Simulation summary

HfTiTaNb (P4mm)
functional: DFT (r2SCAN)
average atomic basin volume of hafnium from Bader analysis: 19.6 Å^3
average atomic basin volume of titanium from Bader analysis: 14.5 Å^3
average atomic basin volume of tantalum from Bader analysis: 22.0 Å^3
average atomic basin volume of niobium from Bader analysis: 20.1 Å^3

potassium lithium lead oxide K2Li14Pb3O14 (Immm)
functional: hybrid DFT (HSE06)
theoretical minimum vertical gap between the valence and conduction bands: 3.68 eV
theoretical electronic band gap E_g with SOC included: 3.44 eV
theoretical direct band gap with SOC: 3.70 eV

europium hexaboride (Pm-3m)
functional: revPBE+D3
polycrystalline shear modulus G: 111 GPa
polycrystalline Young's modulus E: 271 GPa
ν_iso: 0.215
elastic tensor component C11: 458 GPa
elastic tensor component C12: 8.5 GPa
elastic tensor component C13: 8.5 GPa
lab value: C11 415 GPa (single crystal, 200 K, ultrasonic), C12 42 GPa (single crystal, 200 K, ultrasonic)

InSbSe3 (Cmc21), 2D slab, layer count 1
functional: HSE06+D3
theoretical minimum vertical band gap: 1.598 eV
lab value: bulk InSbSe3 (Pnma): band gap 0.92 eV (optical measurement)

(ClO2)BF4 (Cc)
functional: r²SCAN+rVV10
average volume per atom: 12.4 Å³/atom
lab value: volume 14.11 Å³/atom (diffraction)

Co3Ni5 intermetallic (I-4m2), with the lattice vectors of Rh3Ni5
functional: DFT-PBEsol
magnetic moment per atom: 1.09 Bohr magnetons per atom

indium gallium aluminum nitride In2Ga2Al3N7 (R3m)
functional: DFT-PBEsol
theoretical E_g: 0.64 eV

C14H8Br2S2 (C2/c)
functional: r²SCAN+rVV10
NN C–H separation: 1.08 Å
closest C–C contact distance: 1.39 Å
NN C–S separation: 1.75 Å
NN C–Br separation: 1.90 Å

Hg2HfCl5 (P-1)
functional: r²SCAN+rVV10
unscreened free-electron (Drude) plasma energy: 2.43 eV
smallest principal Drude plasma energy ħω_p: 0.15 eV
lowest volume plasmon energy E_p: 1.85 eV
interband transition threshold: 2.29 eV
width of the transparent region above the plasmon frequency: 0.44 eV
solar absorptance of an opaque sample: 73 %

La3RhIrPtSn3 (P-6)
functional: DFT (r2SCAN)
V_zz(La): -8.56 ×10²¹ V/m²
EFG asymmetry parameter η at the La site: 0.62
La quadrupolar coupling constant C_Q (absolute value): 42.6 MHz
highest NQR transition frequency for La: 8.76 MHz
V_zz(Rh): 1.46 ×10²¹ V/m²
EFG asymmetry parameter η at the Rh site: 0.00

SrNi (Cmcm)
functional: DFT (r2SCAN)
DOS at E_F: 0.55 per eV per atom

TbAgSe2 (I41md)
functional: DFT (r2SCAN)
n_o: 2.875
refractive index for light polarized along the c axis: 2.723

SrMgSbF (P4/nmm), temp. 300 K
functional: DFT (r2SCAN)
median free path of the heat carriers: 17 nm
median group speed of heat-conducting phonon modes: 2.1 km/s
median relaxation time of heat-carrying phonons: 7.6 ps

P63/mmc BN(0001) on P42/nmc ZrO2(101)
functional: r²SCAN+rVV10
work per unit area to separate the interface into two free surfaces: 0.633 J m-2
d_min (film–substrate): 1.51 Å
interfacial dipole: 0.0750 eV

Ti3Nb2 intermetallic (I4/mmm)
functional: DFT (r2SCAN)
stiffness matrix element C11: 142 GPa
stiffness matrix element C12: 105 GPa
stiffness matrix element C13: 101 GPa
stiffness matrix element C33: 138 GPa
stiffness matrix element C44: 14.3 GPa
stiffness matrix element C66: 34.7 GPa

tin(IV) iodate (P-1)
functional: r²SCAN+rVV10
ionization potential of the 2D sheet: 6.92 eV
single-layer electron affinity: 3.53 eV
layer height h from lowest to highest nucleus: 6.83 Å
interlayer spacing in the crystal: 8.33 Å
min. interlayer contact length: 2.60 Å

Sr2RhCd intermetallic (P21/m)
functional: r²SCAN, for the best-conducting or the mean polarisation
lowest plasmon energy for the electric field along the most conductive direction or averaged over directions: 5.61 eV

platinum indium antimonide PtInSb (P4/nmm)
functional: DFT (r2SCAN)
spectral width of the hyperbolic regime: 0.00 eV
average imaginary part of the interband relative permittivity (800–2500 nm): 26

magnesium mercury sulfide MgHg2S3 (Imm2), Hg antisite on the S site, crystallographic site 4d, (x, y, z) = (0, 0.16, 0.25)
functional: DD-RSH-CAM
remark: From another starting structure this defect rearranged the whole cell, so a lower form exists, its energies are upper limits, and its levels may be wrong
double donor level (+2/+1) above E_v: 1.91 eV
double donor level (+2/+1) below E_c: 0.04 eV
donor level (+1/0) above E_v: 1.95 eV
donor level (+1/0) below E_c: 0.01 eV

hafnium iron boride HfFeB4 (Cmmm), Ga-on-B substitution (site 2 of 3), substitution level 1/16
functional: rev-vdW-DF2
DOS near E_F (about ±0.4 eV): 0.367 states/eV per atom

lanthanum cobalt nitride LaCoN (P42/mmc)
functional: a learned potential, on a structure that the potential relaxed and DFT didn't
equilibrium volume V_0 from ML force field relaxation only (no DFT relaxation): 16.36 Å³/atom
energy of formation ΔE_f from a machine-learned interatomic potential at the geometry optimized with that potential rather than DFT: -0.816 eV/atom
MLIP energy above competing phases (MLIP-relaxed structure, no DFT relaxation): 151 meV per atom

nickel platinum selenide NiPt2Se6 (C2/m), temp. 600 K
functional: r²SCAN+rVV10
median speed of the phonons responsible for heat conduction along the easiest heat-flow direction: 2.1 km/s
median phonon lifetime (heat-carrying modes, κ_max direction): 18 ps

MgCo4In3 intermetallic (P4/mmm)
functional: DFT (r2SCAN)
ρ: 8.765 g/cm³
average nearest-neighbor distance: 2.648 Å
lattice parameter a: 4.326 Å
length of lattice vector c: 6.121 Å
average distance from the In site to its 12 nearest neighbors: 2.785 Å

thallium tantalum vanadium sulfide Tl6TaVS8 (P-43m)
functional: r²SCAN+rVV10
average volume per atom: 27.2 Å³/atom

Y2PtZn intermetallic (Amm2)
functional: DFT (r2SCAN)
N_4d(E_F) of Y in states/(eV·Y atom): 1.01
N_5d(E_F) of Pt in states/(eV·Pt atom): 0.11
N_3d(E_F) of Zn in states/(eV·Zn atom): 0.009

MoCr3 (Fm-3m)
functional: DFT (r2SCAN)
absorption cross section per unit volume of a small sphere in water from 400 to 700 nm: 6.0 μm²/μm³
absorption cross section per unit volume of a small sphere in water from 700 to 1350 nm: 2.0 μm²/μm³

cobalt platinum beryllium silicide Co2Pt6BeSi3 (F-43m)
functional: DFT (r2SCAN)
formation energy from the elements: -0.59 eV/atom

VSiO3 (C2/c)
functional: r²SCAN+DMFT at 600 K
relative spectral weight of the magnetic ions at the poorer edge of that gap: 0.00 %

zirconium copper germanide Zr2CuGe4 (Cmcm), (001) surface plane, slab thickness = 7.5 Å
functional: DFT-PBEsol
DOS near E_F (about ±0.2 eV): 0.487 states/eV per atom

TaRu3 intermetallic (Pm-3m), with the lattice vectors of VRu3
functional: PBEsol+SOC
bulk modulus B: 423 GPa

Fe3Ni2 intermetallic (I4/mmm), (101) surface plane
functional: DFT (r2SCAN)
specific surface energy: 2.56 J m-2

Sr2AuAs (Fm-3m)
functional: DFT (r2SCAN)
ρ: 6.740 g/cm³
average nearest-neighbor distance: 3.295 Å
lattice parameter a: 7.610 Å
average distance from the As site to its 8 nearest neighbors: 3.295 Å